Simulation summary

Task: estimate the PBE+U result for spinel zinc thiochromite.
Answer: site-resolved spin magnetic moment of Cr 2.91 μ_B

Experimentally, CrSb2 (Pnnm) has an ordered moment of 1.9 μB (orthorhombic marcasite, for Cr, neutron diffraction).
Q: What does SCAN give for CrSb2 (Pnnm)?
A: The site-resolved spin magnetic moment of Cr is 2.98 μ_B.

Measurements on CrB2 (P6/mmm) find an ordered moment of 0.5 μB (for Cr, in a cycloidal order, by neutron scattering, on a very thin sample).
Q: What does RPBE give for AlB2-type chromium diboride?
A: The site-resolved spin magnetic moment of Cr is 1.37 μ_B.

Q: What does DFT (PBE) give for Cr2N (dichromium nitride) (P-31m)?
A: The site-resolved spin magnetic moment of Cr is 0.90 μ_B.